Simulation summary

With r2SCAN + SOC, we obtain for holes in ZrTi2Ni2Pd2As4 in Pm (remark: The undoped crystal's own electrons and holes change the coefficient by 10 μV/K or more up to 10²⁰ per cm³ at 300 K, up to 10²¹ at 600 K and up to 10²¹ at 900 K, and the second set's often at heavier doping and lower temperature too. Those values, of which some even have their sign reversed, hang on the overlap, and on giving electrons and holes the same relaxation time. r2SCAN can close a real gap) a max. power factor/τ (T = 300 K) of 3.0 ×10¹⁰ W/(m K² s), a max. power factor/τ (T = 600 K) of 4.3 ×10¹⁰ W/(m K² s) and a max. power factor/τ (T = 900 K) of 3.3 ×10¹⁰ W/(m K² s).
Calculations on a (10-11) slab of Rh2 S3 Sn3 in R-3, rhombohedral with r2SCAN+rVV10 (remark: may be polar) yield a surface energy of 1.13 J m⁻².
With r2SCAN with HSE06 band edges, we obtain for vanadium incorporated on the La sublattice in Ag1 La1 O1 Te1 in P4/nmm, tetragonal (growth conditions most conducive to defect formation) (remark: further charges may be stable) a defect formation energy of the +2 charge state for E_F at the valence band edge of 2.44 eV, a defect formation energy of the 0 charge state for E_F at the valence band edge of 1.51 eV, a defect formation energy of the -1 charge state for E_F at the valence band edge of 2.42 eV and a defect formation energy of the -2 charge state for E_F at the valence band edge of 4.45 eV.
Calculations on ordered PbS0.4Se0.6 in R3m, rhombohedral with rev-vdW-DF2 (remark: doubtful: it relaxed to a cell whose proportions differ from the given one's by over 8%) yield a mean atomic volume of 37.1 Å³/atom.
Calculations on AuSnSb in P4/nmm with HSE yield a computed electronic band gap of 0.00 eV.
With r²SCAN, we obtain for Am1 O4 Sr2 in Pbam, orthorhombic a largest magnetic moment from the spin density integrated over an atomic sphere of 4.55 μ_B and a ΔE (lowest non-altermagnetic order minus lowest altermagnetic order) of -9.4 meV per magnetic atom.
With r²SCAN, we obtain for TiCo6Ge6 in P6/mmm a mean atomic volume of 12.6 Å³/atom.
Calculations on a (10-11) slab of La3 Pd4 in R-3, rhombohedral (top layer Pd, then Pd and La and, on the other side, top layer Pd, then La and La) with r²SCAN yield an avg. surface energy γ_s of 1.09 J m⁻² and a mean tensile surface stress averaged over in-plane directions of 1.1 N/m.
With r²SCAN, we obtain for Ra4CmIr3O12 in C2/m an electron occupation of the 2p subshell per oxygen atom of 5.0 and an occupied O 2p band center relative to the Fermi level of -3.91 eV.
Calculations on F5 Fr1 K2 Pd1 in P4/mbm, tetragonal with r²SCAN yield an electron mass parallel to the c-axis of 6.9 mₑ.
Calculations on Fr2 Hg1 Po1 S1 in P2_1/m, monoclinic with r2SCAN+rVV10 yield a Hg–S nearest-neighbor distance of 2.42 angstrom, a Hg–Po nearest-neighbor distance of 2.91 angstrom and a Fr–S nearest-neighbor distance of 3.40 angstrom.
With r²SCAN, we obtain for Ag1 Ge2 In1 O6 in C2/c, monoclinic a bulk modulus under hydrostatic loading of 89.7 GPa.
Calculations on Ba1 F1 La1 S2 in P4/nmm, tetragonal ((100) in-plane biaxial strain of -0.5%) with revPBE0 yield a wavenumber of the lowest-lying optical phonon at the Brillouin zone centre (negative if imaginary) of 16.00 1/cm.
Calculations on Ge1 Sn2 Te3 in C2/c, monoclinic with r²SCAN yield a ΔE_f of -0.16 eV atom⁻¹.
Calculations on Cl6 Pu1 Tl3 in P2_1/c, monoclinic with r2SCAN+U yield a distance to the convex hull of 27 meV per atom and a D_calc of 5.39 g/cm³.
Calculations on As2 Na1 O7 Sc1 in C2, monoclinic with r²SCAN yield a dE_g/dP of 42.6 meV/GPa, a computed V(dE_g/dV) of -4.25 eV, a computed volume deformation potential of the minimum direct band gap of -4.53 eV and a bulk modulus under hydrostatic loading of 99.6 GPa.
Calculations on Hf1 S4 Te1 in P2/m, monoclinic with r2SCAN+rVV10 yield a bulk/shear modulus ratio of 1.49, a longitudinal sound velocity of 3.62 km/s, a v_t of 2.16 km/s, an average sound velocity of 2.39 km/s, a T_D of 248 K and a κ_ph,min of 0.54 W/(m·K).
Calculations on K3Ga2Sb2 in Immm with r2SCAN+rVV10 yield an electron occupation of the 3p subshell per potassium atom of 6.0, an occupied K 3p band center relative to the Fermi level of -15.14 eV, an electron occupation of the 4s subshell per gallium atom of 1.2, an occupied Ga 4s band center relative to the Fermi level of -6.94 eV, an electron occupation of the 4p subshell per gallium atom of 2.3 and an electron occupation of the 5s subshell per antimony atom of 1.6.
With r²SCAN, we obtain for Mo1 Ta1 in P2_1/m, monoclinic a plasma energy of 6.00 eV, an rms Fermi velocity ⟨v_F²⟩^(1/2) of 6.65 ×10⁵ m/s, a ρλ of 9.70 ×10⁻¹⁶ Ω m², a minimum plasma energy ħω_p of 5.39 eV, a plasma frequency along the direction where it is highest of 6.43 eV and a ρλ product along the best axis of 8.39 ×10⁻¹⁶ Ω m².
With r²SCAN, we obtain for Heusler Pd2TiSn a cell parameter a of 6.430 angstrom. In the lab, it shows a = 6.335 Å (cubic MnCu2Al-type full Heusler, 300 K, powder XRD).
With r²SCAN, we obtain for a (11-20) slab of C1 N1 Ta1 Ti1 in R3m, rhombohedral (7.7 Å thick) a surface energy of 3.18 J m⁻².
With HSE, we obtain for a (110) slab of Au3 Ga1 Mg4 in P4/mmm, tetragonal (9.3 Å thick) a work function φ of 3.94 eV.
Calculations on Ga5Al6 in C2/m with r²SCAN yield a partial DOS of Ga 4s states at E_F per eV and Ga atom of 0.10, a partial DOS of Ga 4p states at E_F per eV and Ga atom of 0.26 and a partial DOS of Al 3p states at E_F per eV and Al atom of 0.23.
Calculations on Bi4 O13 Si3 Sr1 in P6_3, hexagonal with r²SCAN yield an electron polaron coupling constant α of 5.20, an electron-polaron binding energy E_b of 282 meV and an effective longitudinal optical phonon frequency of 50 meV.
With r²SCAN, we obtain for Ba2 N1 P2 Ru2 in C2/m, monoclinic (remark: metallic, and in good metals electrons carry most of the heat) a bulk/shear modulus ratio of 1.84, a longitudinal sound velocity of 4.76 km/s, a v_t of 2.67 km/s, an average sound velocity of 2.97 km/s, a T_D of 323 K and a κ_ph,min of 0.75 W/(m·K).
With r²SCAN, we obtain for N1 Pd1 Ti3 in I4/mcm, tetragonal an ε_1 at 633 nm of 1.1 and an optical dielectric constant (imaginary part, 633 nm) of 16.
Calculations on a Nd interstitial (Nd_i) in Nd1 S2 Tl1 in R-3m, rhombohedral with HSE (remark: 4f levels left out) yield a transition level ε(2+/3+) measured from the VBM of 1.14 eV, a transition level ε(2+/3+) measured down from the CBM of 1.02 eV, a transition level ε(0/+) measured from the VBM of 1.50 eV and a transition level ε(0/+) measured down from the CBM of 0.66 eV.
With r²SCAN, we obtain for N1 Pt1 Zr3 in Cmcm, orthorhombic an ε_1 at 633 nm of -0.15 and an optical dielectric constant (imaginary part, 633 nm) of 21.
With r2SCAN+rVV10, we obtain for Cs2 Se4 Sr1 Th1 in P2/m, monoclinic an unsigned quadrupole coupling constant (QCC) of Th of 1329 MHz and a max. NQR freq. (Th) of 357 MHz.
Calculations on C14H12O5S in P-1, triclinic with r2SCAN+rVV10 yield a shear elastic modulus of 4.0 GPa, a Young's modulus E of 10.7 GPa, a negative ratio of transverse to axial strain of 0.34, a D_calc of 1.54 g/cm³, a bulk modulus under hydrostatic loading of 10.7 GPa and a universal anisotropy index (5G_V/G_R + K_V/K_R − 6) of 4.9.
With rev-vdW-DF2, we obtain for Hf3 S6 Se4 Zr2 in P3m1, trigonal (0.5 GPa) a mean atomic volume of 23.1 Å³/atom.
With r²SCAN, we obtain for Be2 Co1 in Cmcm, orthorhombic a ΔE_f of -0.22 eV atom⁻¹.